Computed values

crystal	space group	case	functional	remark	result	experiment
ordered Hg₀.₄Zn₀.₆Se₀.₈Te₀.₂	R3m	at a pressure of 6 GPa	SOGGA	-	mean atomic volume 24 A^3/atom	-
TaRhAuZn	P4mm	-	r2SCAN	-	Fermi-level DOS projected onto Ta 5d orbitals (per eV per Ta atom) 0.90; Fermi-level DOS projected onto Rh 4d orbitals (per eV per Rh atom) 0.25; Fermi-level DOS projected onto Au 5d orbitals (per eV per Au atom) 0.10; Fermi-level DOS projected onto Zn 3d orbitals (per eV per Zn atom) 0.008	-
Cs4Ge(P2S6)2	C2/c	-	r2SCAN+rVV10	-	bulk/shear modulus ratio 2.19; v_l 2.61 km s⁻¹; shear wave velocity 1.39 km s⁻¹; average sound velocity 1.56 km s⁻¹; Θ_D 150 K; κ_min 0.32 W/(m·K)	-
Ba₂HfS₄(001) on top of SiO₂(001) [P4₁2₁2]	-	-	r2SCAN+rVV10 with HSE06 band edges	-	ΔE_v (Ba₂HfS₄ relative to SiO₂) 2.55 eV; ΔE_c (Ba₂HfS₄ relative to SiO₂) -3.39 eV	-
SrAlNbO₅	C2/c	Zn atom occupying an Al lattice site, 1 out of 4	PBEsol	-	net spin magnetisation per cell 1 μ_B; highest spin magnetic moment among all atomic sites 0.159 μ_B	-
Y₈P₃OSe₄	R-3m	-	r2SCAN	-	number of 4p electrons per selenium atom in filled states 4.7; occupied Se 4p band center relative to the Fermi level -4.69 eV	-
antifluorite Na₂S	Fm-3m	Ni atom occupying a Na lattice site	r2SCAN with HSE06 band edges	-	(+1/+2) double donor level above the valence band 0.17 eV; (+1/+2) double donor level below the conduction band 3.36 eV; (0/+1) donor level above the valence band 1.84 eV; (0/+1) donor level below the conduction band 1.69 eV; (−1/0) acceptor level above the valence band 3.40 eV; (−1/0) acceptor level below the conduction band 0.13 eV	-
Sc6AuC4	Cmcm	-	r2SCAN	-	lightness in the CIE L*a*b* color space 73; colour parameter a* -2; b* coordinate in CIELAB colour space 2; CIELAB chroma 3	-
SrAl2O4	P21	on the r2SCAN structure	HSE06 with spin-orbit coupling	-	calculated band-gap energy 6.0 eV	band gap = 6.5 eV
ZnBeTe₂	Pmn2₁	-	r2SCAN+rVV10 and r2SCAN	-	conduction-band Fröhlich electron–phonon coupling constant 0.416; stabilisation energy of the electron polaron 14 meV; polaron-renormalized electron effective mass 0.43 m_0; dimensionless Fröhlich hole–phonon coupling constant 0.401; polaronic binding energy of a hole 14 meV; mean longitudinal optical phonon energy 34 meV	-
CuAu-ordered Ga₀.₅Al₀.₅N	-	p-type transport	HSE06 + SOC	-	(S²σ/τ)_max at T = 300 K 24 ×10¹⁰ W/(m K² s); (S²σ/τ)_max at T = 600 K 69 ×10¹⁰ W/(m K² s); (S²σ/τ)_max at T = 900 K 110 ×10¹⁰ W/(m K² s)	-
Sc2CSe	P63/mmc	-	r2SCAN	-	mean atomic volume 16 A^3/atom	-
V₆Mo₅Ge	Immm	-	r2SCAN	-	electronic density of states at the Fermi level N(E_F) 0.61 per eV per atom	-
(12-1)-oriented Sc₇In₈AlSe₁₆ surface	C2/m	-	r2SCAN	-	surface energy per unit area 0.3 J m⁻²	-
ZrAu	P4/nmm	-	r2SCAN	-	calculated band-gap energy 0.0 eV	-
ordered CdTe₀.₅S₀.₅	P-4m2	300 K	r2SCAN+rVV10	-	cutoff frequency for 50% of the phonon heat transport in 100 nm grains 37 cm^-1; cutoff frequency for 90% of the phonon heat transport in 100 nm grains 90 cm^-1	-
Lu₁₅ZrO₂₄	C2	-	r2SCAN	-	ΔE_f -3.8 eV/atom	-
SrPdO(AsO₄)	C2/c	-	r2SCAN	has imaginary modes; without LO-TO splitting	ω_max(Γ) 833 cm^-1	-
AgYTe₂(001) on a Bi₄Ge₃O₁₂(100) substrate	-	-	r2SCAN+rVV10	-	work of separation 1.19 J m⁻²; minimum atom–atom distance between film and substrate 2.06 angstrom; interface dipole (ID) -0.58 eV	-
Li4SeO5	C2/c	Na on Li's site, site 8f at 0.11 0.17 0.44, in the growth that favours it most	r2SCAN with HSE06 band edges	-	formation energy in the 0 charge state with the Fermi level at the valence band maximum 0.53 eV; formation energy in the -2 charge state with the Fermi level at the valence band maximum 10.88 eV	-
hexagonal SrNiO₃	P6₃/mmc	electrons in the conduction band	r2SCAN+U + SOC	-	thermopower at 600 K for a doping level of 1e+18 cm⁻³ -786 μV/K; thermopower at 600 K for a doping level of 1e+19 cm⁻³ -588 μV/K; thermopower at 600 K for a doping level of 1e+20 cm⁻³ -390 μV/K; thermopower at 600 K for a doping level of 1e+21 cm⁻³ -198 μV/K	-
V2RhIr	Cmmm	-	r2SCAN	metallic, and in good metals electrons carry most of the heat	bulk/shear modulus ratio 2.09; v_l 5.84 km s⁻¹; shear wave velocity 3.16 km s⁻¹; average sound velocity 3.53 km s⁻¹; Θ_D 440 K; κ_min 1.2 W/(m·K)	-
La₂Cu₄Zn₃Al	P-4m2	-	r2SCAN	-	imaginary part of the dielectric constant due to interband transitions at 0.5 eV 97; imaginary part of the dielectric constant due to interband transitions at 0.75 eV 65; imaginary part of the dielectric constant due to interband transitions at 1 eV 49; imaginary part of the dielectric constant due to interband transitions at 1.25 eV 37; imaginary part of the dielectric constant due to interband transitions at 1.5 eV 23; imaginary part of the dielectric constant due to interband transitions at 2 eV 13	-
KLaCu2Sb2S6	Pmn21	(010) surface	the study of adsorption in HSE06+D4 (starting from r2SCAN+rVV10's structures)	-	HSE06-D4 adsorption energy of CO -0.48 eV	-